β-Mg2Si: theory against experiment

Electronic dielectric constant: calculated: DFT-LDA 15.5; PBE+D3 14.9; r²SCAN shifted to the HSE06 gap 13.2; r²SCAN with independent particles and r²SCAN's gap, on the r²SCAN structure 13.4; HSE06 hybrid DFT 12.9; r²SCAN, on the r²SCAN+rVV10 structure 12.7; PBE0 12.4; r²SCAN with independent particles and G0W0's gap 12.69; GGA-PBEsol 15.5; HSE06, on the structure from r²SCANh 12.85; revPBE 15.3; GGA-PBE 15.4; r2SCAN meta-GGA 12.77; r²SCAN with independent particles and HSE06's gap, on the r²SCAN structure 13.2 | expt.: 13.3 (300 K, quoted from Madelung's handbook)
Electron mobility at 300 K: calculated: PBEsol on HSE06 bands with spin–orbit coupling 526.2 cm²/(V s) | expt.: 400 cm²/(V s) (298 K); 405 cm²/(V s) (300 K); 350 cm²/(V s) (single crystal, 300 K, Hall mobility); 406 cm²/(V s) (single crystal, 8e+16 carriers per cm³, 300 K, Hall mobility, n-type, undoped)
Heat capacity at 300 K: calculated: r²SCAN, quasi-harmonic to first order, at constant pressure, with the electrons' part, if any 68.4 J/(K mol Mg2Si); GGA-PBE 68.94 J/(K mol Mg2Si); PBEsol, quasi-harmonic to first order, at constant pressure, with the electrons' part, if any 69 J/(K mol Mg2Si); GGA-PBEsol 68.55 J/(K mol Mg2Si); r2SCAN meta-GGA 68.4 J/(K mol Mg2Si); first-order quasi-harmonic phonons in HSE06 (with r²SCAN's k-mesh correction) 68.4 J/(K mol Mg2Si); PET-OMAD, quasi-harmonic to first order, at constant pressure (on a structure that the potential relaxed and DFT didn't), by a learned potential 69 J/(K mol Mg2Si); DFT-LDA 68.31 J/(K mol Mg2Si); PET-OMAD-S (machine-learned potential) 68.55 J/(K mol Mg2Si) | expt.: 68.43 J/(mol K) (heat capacity, 298.15 K, calorimetry)